Compound  Symmetry  System  Method  Remark  top zone-centre optical mode [cm⁻¹]  experiment
CMoNNb  P3m1, No. 156  -  PBEsol  without LO-TO splitting  703  -
sodium bismuth copper bromide Na2BiCuBr6  R3, No. 146  -  r2SCAN+rVV10  without LO-TO splitting  193  -
thallium bismuth indium sulfide Tl2BiInS4  P2/m, No. 10  -  r2SCAN  without LO-TO splitting  266  -
B2 AlRu  Pm-3m, No. 221  P = 10 GPa  PBEsol  without LO-TO splitting  348  -
magnesium indium selenide MgIn2Se4  R-3m, No. 166  -  r2SCAN  without LO-TO splitting  270  -
cesium oxide CsO  Immm, No. 71  -  PBEsol  without LO-TO splitting  837  highest zone-centre phonon = 742.5 cm⁻¹ (powder, Raman)
anatase (O2Ti)  -  P = 4.5 GPa  PBEsol  without LO-TO splitting  638  O2Ti (anatase, I41/amd) at ambient pressure: highest zone-centre phonon = 639 cm⁻¹ (powder, Raman)
rubidium strontium vanadium oxide RbSrVO4  Cmcm, No. 63  -  r2SCAN  without LO-TO splitting  885  -
scandium yttrium gallium nitride ScY2GaN4  R-3m, No. 166  -  PET-OMat-S (machine-learned potential)  without LO-TO splitting  592  -
3R-CuO2Sc  -  -  PBEsol  without LO-TO splitting  693  -
rocksalt CaS  -  P = 4 GPa  PBE  without LO-TO splitting  246  CaS (Fm-3m) at ambient pressure: highest zone-centre phonon = 229 cm⁻¹ (single crystal, infrared reflection)
CMoN2Ti2  I4/mmm, No. 139  -  PBEsol  without LO-TO splitting  633  -
LiPb2Sn  Fm-3m  -  r2SCAN  without LO-TO splitting  142  -
N2Nd2S2Ti  Fmm2, No. 42  -  r2SCAN  without LO-TO splitting  544  -
BrHg2Sb3  C2/c, No. 15  -  r2SCAN+rVV10  without LO-TO splitting  185  -
O5Sb2Si  C2/c, No. 15  -  PBEsol  without LO-TO splitting  1032  -
HgZnSSe  R3m  -  PBEsol  without LO-TO splitting  271  -
CsCl-type YTl  Pm-3m  -  PET-OMAD-S (machine-learned potential)  without LO-TO splitting  103  -
BF4Rb  F-43m, No. 216  -  r2SCAN+rVV10  without LO-TO splitting  1069  -
Li-Pt-Al compound Li2PtAl  F-43m, No. 216  -  PBEsol  without LO-TO splitting  447  -
C2N7Na3Rb2  Fmmm, No. 69  -  PBEsol  without LO-TO splitting  2150  -
SiC  P3m1  at 5 GPa  PBEsol  without LO-TO splitting  942  SiC (3C (zinc blende), F-43m) at ambient pressure: highest zone-centre phonon = 797.5 cm⁻¹ (292 K, FTIR reflectance)
B2 GaRu  Pm-3m, No. 221  under biaxial strain of +1% in the (110) plane  PBEsol  without LO-TO splitting  227  -
ordered InP0.5Sb0.5  P-4m2, No. 115  -  PBE+D3  without LO-TO splitting  273  -
PtNiAl3  P3m1  -  PET-OMat-S (machine-learned potential)  without LO-TO splitting  370  -
calcium copper silicide CaCu2Si2  I4/mmm, No. 139  -  PBEsol  without LO-TO splitting  406  -
ZrWTi2Si4  I-4m2  -  PBEsol  without LO-TO splitting  444  -
Sc2Cd3SnO8  Cm  -  SevenNet-0+D3(BJ) (machine-learned potential)  without LO-TO splitting  662  -
W-Al compound W2Al3  I4/mmm, No. 139  -  LDA  without LO-TO splitting  365  -
B20 CoSi  -  P = 1.5 GPa  PET-OMAD-S (machine-learned potential)  without LO-TO splitting  440  CoSi (P213) at ambient pressure: highest zone-centre phonon = 420 cm⁻¹ (single crystal, infrared reflectivity)
B2KNbO6  Pmn21, No. 31  -  r2SCAN+rVV10  without LO-TO splitting  1506  -
rock-salt TaC  Fm-3m  -0.8% biaxial strain in the (001) plane  LDA  without LO-TO splitting  598  -